Computed values

Ag4Co [Ibam, #72], ε_[100] = -0.75%, uniaxial / HSE / calculated band gap 0.00 eV
Ba3CaBe2N4 [Amm2, #38] / HSE / calculated band gap 1.72 eV
RbYSiO4 [P21/m, #11] / HSE / calculated band gap 6.24 eV
cubic BaSnO3 [Pm-3m] / HSE / calculated band gap 2.48 eV; vs experiment: band gap = 2.99 eV (cubic perovskite, single crystal, 300 K, optical absorption)
CaTa2S4 [Pnnm] / HSE / calculated band gap 1.04 eV
Nb2MoRu4Rh [P4/mmm] / GGA-PBEsol / calculated band gap 0.00 eV
LiZn2AlO4 [I-42m] / r2SCAN0 / calculated band gap 5.38 eV
ordered Mg0.5Cd0.5S [P1, #1] / HSE / calculated band gap 2.93 eV